QSGW with the vertex run on gallium telluride (GaTe) (P-3m1) finished: vertex-corrected QSGW band gap = 1.68 eV, minimum vertical gap E_g,dir at the vertex-corrected QSGW level = 1.75 eV [experimental value: GaTe (C2/m): band gap = 1.66 eV (298 K); GaTe (P63/mmc): smallest direct gap = 1.45 eV (film, optical transmission)]